First-principles data

Compound, Symmetry, System, Functional, Remark, Result, measured
rhombohedral Pa3ThO8, R-3m, -, r2SCAN meta-GGA, -, V_zz at the Th nucleus 7.54 ×10²¹ V/m²; thorium electric field gradient (EFG) asymmetry parameter 0.00; Th quadrupolar coupling constant C_Q (absolute value) 567 MHz; Th NQR frequency ν_NQR (highest line) 170 MHz, -
monoclinic GaCa8Ge2, C2/m, -, r2SCAN meta-GGA, -, total magnetic moment per atom 0.1 Bohr magnetons per atom, -
monoclinic SnHgCu2TeS3, Cm, at 300 K, r2SCAN meta-GGA, -, phonon frequency at which cumulative κ_lat reaches 50% of the total 24 cm⁻¹; phonon frequency at which cumulative κ_lat reaches 90% of the total 82 cm⁻¹, -
tetragonal Ni2IrGe, P4/mmm, -, GGA-PBEsol, -, N(E) within ~0.4 eV of E_F 0.885 states/eV per atom, -
monoclinic ordered BeGeAs1.5P0.5, C2, aluminum incorporated on the beryllium sublattice, HSE06 hybrid DFT, -, (+/0) thermodynamic transition level above the valence band edge 1.29 eV; (+/0) thermodynamic transition level below the conduction band edge 0.04 eV, -
YNbO4, I41/amd, +4.5% shear strain between [100] and [001], HSE06+BSE, -, lowest direct exciton binding energy 0.825 eV; energy of the first bright exciton 5.024 eV; refractive index at 589 nm including excitonic effects 2.054, -
kilchoanite (Ca3Si2O7), -, -, r2SCAN meta-GGA, -, E_form -3.3 eV atom⁻¹, "Ca3Si2O7 (rankinite, P21/c): formation enthalpy -946.7 kcal/mol, or -3.421 eV/atom (298 K)"
amorphous Ta74Zr21Si5 oxide, -, -, r2SCAN+rVV10, a learned potential made the glass; this method failed its lab check; its conductivities tend to be low, Allen–Feldman (AF) thermal conductivity at T = 300 K 0.680 W/mK; thermal diffusivity coefficient at 300 K 0.309 mm²/s, -
triclinic Bi2AgF12, P-1, -, r2SCAN+D4, -, V/N 15 Å3/atom, volume 15.20 Å³/atom (diffraction)
a-SiO2/largely crystalline HfO2 stack with a dipole layer of AgO_x, -, -, r2SCAN meta-GGA, a learned potential made the glass, V_t shift -0.943 V; thickness gain 1.907 Å; energy per cation relative to the crystalline oxide -0.014 eV, -
orthorhombic W3Ta, Immm, -, r2SCAN meta-GGA, -, shear modulus 131 GPa; Young's modulus (Y) 341 GPa, -
In2AsP, I-42d, -, r2SCAN+rVV10, -, C11 92.0 GPa; C12 51.8 GPa; C13 51.9 GPa; C33 91.8 GPa; C44 42.0 GPa; C66 41.8 GPa, -
orthorhombic HfO2, Pca2_1, -, optB88-vdW, -, calculated largest energy gap near the Fermi level 4.385 eV; calculated energy gap between occupied and unoccupied states 4.385 eV, HfO2 (phase not stated): band gap 5.65 eV (300 K)
trigonal V2SnO6, P-31m, -, PBEsol+DMFT at 600 K, -, "smaller of the magnetic-ion shares of the valence and conduction band edge states in DMFT, taken as 0 when no gap exists or a wide band sets it 0.00 %", -
Mn3Sn2Se2, R-3m, -, r2SCAN meta-GGA, "metallic, and in good metals electrons carry most of the heat", "Pugh's ductility index (B/G) 1.60; compressional wave velocity 3.62 km/s; transverse speed of sound 2.11 km/s; average acoustic velocity 2.35 km/s; Debye temperature T_D 255 K; κ_L,min 0.58 W/mK", -
NbGe2, I4/mmm, -, MACE-MPA-0 (machine-learned potential), -, softest optical mode frequency at q = 0 (negative if unstable) 156.8 cm⁻¹, -
orthorhombic InBa2, Pnma, -, r2SCAN meta-GGA, -, E_form -0.4 eV atom⁻¹, -
tetragonal PbTiO3, P4mm, -, r2SCAN meta-GGA, -, ρ 7.60 g cm⁻³; formation energy with respect to competing phases -27 meV per atom; energy of cohesion 5.75 eV atom⁻¹, "density 7.82 g/cm³ (macedonite, tetragonal perovskite)"
trigonal IrCa2C2, P-3m1, -, r2SCAN meta-GGA, -, V_zz at the Ca nucleus 3.40 ×10²¹ V/m²; calcium electric field gradient (EFG) asymmetry parameter 0.00; Ca quadrupolar coupling constant C_Q (absolute value) 3.35 MHz; Ca NQR frequency ν_NQR (highest line) 0.719 MHz; carbon electric field gradient (EFG) asymmetry parameter 0.00, -
rhombohedral La2TeF4, R-3m, "(0001) face, top layer F, then F and La, from the bulk band edges", HSE06 hybrid DFT, -, E_vac − E_CBM 1.0 eV, -
SrCuZn3, Cmcm, -, r2SCAN meta-GGA, -, V/N 19 Å3/atom, -
hexagonal Zn3Ir2NiZr3, P-62m, -, r2SCAN meta-GGA, -, imaginary part of the interband dielectric function at 0.5 eV 118; imaginary part of the interband dielectric function at 0.75 eV 54; imaginary part of the interband dielectric function at 1 eV 46; imaginary part of the interband dielectric function at 1.25 eV 22; imaginary part of the interband dielectric function at 1.5 eV 22; imaginary part of the interband dielectric function at 2 eV 24, -
cubic AgPt7, Fm-3m, -, MS2, doubtful: it includes the strain energy of another functional's geometry, E_form 0.0 eV atom⁻¹, -
YBO3, R-3c, -, r2SCAN+rVV10, -, total magnetic moment per atom 0.0 Bohr magnetons per atom, -
tetragonal Zr2Si, I4/mcm, "(100) face, top layer a half-occupied layer of Si, then Zr", r2SCAN meta-GGA, -, work function φ 4.0 eV, -
orthorhombic CdCu2GeS2Te2, Ama2, +2.4% biaxial strain in the (100) plane, GGA-PBEsol, -, N(E) within ~0.4 eV of E_F 0.222 states/eV per atom; strain energy per atom 8.512 meV per atom; avg. in-plane stress (+ = tension) 2.310 GPa, -
CdCl2-type NiI2, R-3m, -, GGA-PBEsol, -, V/N 27 Å3/atom, -
KCuC2, P42/mmc, -, r2SCAN meta-GGA, -, mean K Bader volume 23.7 Å^3; mean Cu Bader volume 26.8 Å^3; mean C Bader volume 19.6 Å^3, -
orthorhombic WPO5, P2_12_12_1, -, r2SCAN+U, -, total spin moment M_spin with spin–orbit coupling (SOC) 0.97 μB per formula unit, -
orthorhombic InSr3O, Pmma, "neutral oxygen vacancy, 30-atom cell", HSE06 hybrid DFT, -, N(E) within ~0.4 eV of E_F 0.495 states/eV per atom, -
SnZn4Se5, Imm2, -, HSE06 hybrid DFT, -, softest optical mode frequency at q = 0 (negative if unstable) 25.63 cm⁻¹, -
monoclinic Y4N2Te2S, C2/m, -, r2SCAN meta-GGA, -, hole effective mass along the b axis 0.18 mₑ; valence-band hole effective mass at an angle of 6° to a 0.82 mₑ; hole effective mass m_h* at 6° from the (001) normal 2.6 mₑ, -